Simulation summary

r²SCAN predicts that monoclinic CuAsO4 in C2/c, No. 15 has a calculated band gap of 1.30 eV. GGA-PBE predicts that Ta3Al in P63/mmc has a calculated band gap of 0.00 eV. In the lab, Ta3Al (phase not stated) shows a band gap of 0 eV (metallic, no gap). GW (G0W0@r²SCAN) predicts that trigonal LiGe2BrCl2 in P-3m1, No. 164 (start: r²SCAN) has a calculated band gap of 1.42 eV. r²SCAN gives tetragonal Ta3Ga2 intermetallic in P4/mbm, No. 127 a calculated band gap of 0.00 eV. PBE0 gives LiI in Fm-3m (+1% uniaxial strain along [001]) a calculated band gap of 5.98 eV. In the lab, unstrained LiI (Fm-3m) shows a band gap of 5.9 eV. DD-RSH-CAM with spin-orbit coupling predicts that rhombohedral Rb4SnCl6 (rubidium tin chloride) in R-3c, No. 167 has a calculated band gap of 6.02 eV. r²SCAN+D3(BJ)-ATM+SOC predicts that RuB2 in Fddd has a calculated band gap of 0.00 eV. Experimentally, RuB2 (Pmmn) has a band gap of 0 eV (a metal, no gap). r²SCAN gives PtCuAl in Imm2 (on the lattice of NiCuAl) a calculated band gap of 0.00 eV. r²SCAN+U+rVV10 predicts that trigonal MnTcI6 (manganese technetium iodide) in P312, No. 149 has a calculated band gap of 0.95 eV. r²SCAN gives Ba3Ti2ZrO9 in Cmmm a calculated band gap of 2.48 eV. DFT-LDA gives rhombohedral MoVC2 (molybdenum vanadium carbide) in R-3m, No. 166 a calculated band gap of 0.00 eV. DD-r²SCANH with spin-orbit coupling gives tetragonal K3TlF4 (potassium thallium fluoride) in I4/mmm, No. 139 a calculated band gap of 6.79 eV. HSEsol gives the (0001) surface of alpha-quartz SiO2 in P3121 (9.2 Å film) a calculated band gap of 5.31 eV. In experiments on bulk SiO2 (quartz, P3121), the band gap is 9.0 eV (approximate). DD-r²SCANH with spin-orbit coupling gives monoclinic TlGaF4 (thallium gallium fluoride) in C2/c, No. 15 a calculated band gap of 6.63 eV. HSE gives trigonal Na3YBi2 intermetallic in P-3m1, No. 164 a calculated band gap of 0.54 eV. r²SCAN+rVV10 predicts that α-B in R-3m (-1% biaxial strain in the (0001) plane) has a calculated band gap of 1.40 eV. Measurements on unstrained B (β (rhombohedral), R-3m) find a band gap of 1.6 eV.